Simulation summary

SbO(AsO4) (P212121) by r2SCAN (remark: without LO-TO splitting) → highest phonon wavenumber at q = 0 (without LO–TO splitting) 955 1/cm
Ca2WSe5 (C2) by PET-OMAD-S (machine-learned potential) (remark: without LO-TO splitting) → highest phonon wavenumber at q = 0 (without LO–TO splitting) 300 1/cm
D022 VNi3 (I4/mmm) by MACE-MPA-0 (machine-learned potential) (remark: without LO-TO splitting) → highest phonon wavenumber at q = 0 (without LO–TO splitting) 250 1/cm
In₃B₂P₅ (R3̄m) by MACE-MPA-0 (machine-learned potential) (remark: doubtful: it relaxed to a cell whose proportions differ from the given one's by over 8%; without LO-TO splitting) → highest phonon wavenumber at q = 0 (without LO–TO splitting) 698 1/cm
MgInAlF6 (P312) by r2SCAN (remark: without LO-TO splitting) → highest phonon wavenumber at q = 0 (without LO–TO splitting) 576 1/cm
h-BN-type MgO, external pressure of 2 GPa by r2SCAN (remark: without LO-TO splitting) → highest phonon wavenumber at q = 0 (without LO–TO splitting) 572 1/cm; vs experiment: MgO (rocksalt, Fm-3m) at ambient pressure: highest zone-centre phonon = 401 cm⁻¹ (powder, IR absorption)
CaV₂O₂F₈ (C2/m) by r²SCAN+rVV10 (remark: has imaginary modes; without LO-TO splitting) → highest phonon wavenumber at q = 0 (without LO–TO splitting) 1129 1/cm
YMnSi (P4/nmm) by HSE06 (remark: doubtful; without LO-TO splitting) → highest phonon wavenumber at q = 0 (without LO–TO splitting) 279 1/cm
Bi₄P₂S₃ (P3̄m1), lattice parameters set to Bi₄As₂S₃ values by PET-MAD-S 1.6+D3(BJ) (machine-learned potential) (remark: without LO-TO splitting) → highest phonon wavenumber at q = 0 (without LO–TO splitting) 259 1/cm
CaWO4 (I41/a), +1.5% uniaxial strain along [001] by r2SCAN (remark: without LO-TO splitting) → highest phonon wavenumber at q = 0 (without LO–TO splitting) 925 1/cm; vs experiment: unstrained CaWO4 (I41/a): highest zone-centre phonon = 911 cm⁻¹ (room-temperature Raman scattering)
TaO₂F (Imma) by r2SCAN (remark: has imaginary modes; without LO-TO splitting) → highest phonon wavenumber at q = 0 (without LO–TO splitting) 1050 1/cm
CrAl₄ (I4/m) by HSE06 (remark: without LO-TO splitting) → highest phonon wavenumber at q = 0 (without LO–TO splitting) 413 1/cm
CaTa₂O₆ (Pnma) by HSE06 (remark: without LO-TO splitting) → highest phonon wavenumber at q = 0 (without LO–TO splitting) 922 1/cm
Si3C (P-3m1) by HSE06 (remark: without LO-TO splitting) → highest phonon wavenumber at q = 0 (without LO–TO splitting) 782 1/cm
Cu3Au-type Pt₃In, uniaxial strain ∥ [111]: +2.25% by r2SCAN (remark: without LO-TO splitting) → highest phonon wavenumber at q = 0 (without LO–TO splitting) 180 1/cm
SnWMoTe₆ (Cm) by rVV10 (remark: without LO-TO splitting) → highest phonon wavenumber at q = 0 (without LO–TO splitting) 238 1/cm
Ag₅Al (P4/mmm) by PET-MAD-S 1.6 (machine-learned potential) (remark: without LO-TO splitting) → highest phonon wavenumber at q = 0 (without LO–TO splitting) 243 1/cm
LaFeF₆ (R3̄) by r²SCAN+U (remark: without LO-TO splitting) → highest phonon wavenumber at q = 0 (without LO–TO splitting) 564 1/cm
YGaAl2N4 (Pmm2), +2.4% uniaxial strain along [010] by HSE06 (remark: without LO-TO splitting) → highest phonon wavenumber at q = 0 (without LO–TO splitting) 734 1/cm
PtSn₂Se₆ (R3̄) by rVV10 (remark: without LO-TO splitting) → highest phonon wavenumber at q = 0 (without LO–TO splitting) 213 1/cm
KLaO2 (P63/mmc) by LDA (remark: without LO-TO splitting) → highest phonon wavenumber at q = 0 (without LO–TO splitting) 443 1/cm
Ag2InAlSe4 (I-4) by r²SCAN+rVV10 (remark: without LO-TO splitting) → highest phonon wavenumber at q = 0 (without LO–TO splitting) 353 1/cm
chalcopyrite ZnSiP₂ (I4̄2d) by PBEsol (remark: without LO-TO splitting) → highest phonon wavenumber at q = 0 (without LO–TO splitting) 483 1/cm; vs experiment: highest zone-centre phonon = 494 cm⁻¹ (optical phonon spectroscopy)
ν-NdBO₃ by r2SCAN (remark: without LO-TO splitting) → highest phonon wavenumber at q = 0 (without LO–TO splitting) 1336 1/cm
V₆NiPt (Pm3̄) by r2SCAN (remark: without LO-TO splitting) → highest phonon wavenumber at q = 0 (without LO–TO splitting) 314 1/cm
Al₂GeSe (I4̄2d), (001)-plane biaxial strain: +3%, cell clamped out of plane by PBEsol (remark: without LO-TO splitting) → highest phonon wavenumber at q = 0 (without LO–TO splitting) 361 1/cm
B2 TiRu (Pm3̄m), uniaxial strain ∥ [111]: -3% by r2SCAN (remark: without LO-TO splitting) → highest phonon wavenumber at q = 0 (without LO–TO splitting) 249 1/cm
Ca₂Al₂Se₅ (P3̄m1) by r²SCAN+rVV10 (remark: without LO-TO splitting) → highest phonon wavenumber at q = 0 (without LO–TO splitting) 473 1/cm
thortveitite-type Mg2As2O7 (C2/m) by r2SCAN (remark: has imaginary modes; without LO-TO splitting) → highest phonon wavenumber at q = 0 (without LO–TO splitting) 1006 1/cm; vs experiment: highest zone-centre phonon = 1006 cm⁻¹ (powder, highest infrared absorption maximum)
Ge4Se3S (P-1) by r²SCAN+rVV10 (remark: without LO-TO splitting) → highest phonon wavenumber at q = 0 (without LO–TO splitting) 291 1/cm
Ca₂HfOS₃ (Immm) by AM05 (remark: without LO-TO splitting) → highest phonon wavenumber at q = 0 (without LO–TO splitting) 539 1/cm
AgCd2InS4 (I-42m), at 3 GPa by PBEsol (remark: without LO-TO splitting) → highest phonon wavenumber at q = 0 (without LO–TO splitting) 326 1/cm